Computed values

formula & symmetry & case & theory & result & experiment \\
\hline
As2SSe2 & C2/m & at 0.5 GPa & rev-vdW-DF2 & hole mass (harmonic mean over directions) 0.409 m_e & - \\
Mn6GePo4 & I4/mmm & - & HSE06 & computed band gap 1.05 eV & - \\
wurtzite CdO & P63mc & - & PBEsol & volume 16.3 Å³ per atom & CdO (Fm-3m): volume 12.94 Å³/atom (diffraction) \\
double perovskite Ca2InSbO6 & - & evaluated at temperature T = 600 K & r2SCAN & median free path (heat carriers) 16 nm; median speed (heat carriers) 3.5 km/s; median lifetime (heat carriers) 3.6 ps & - \\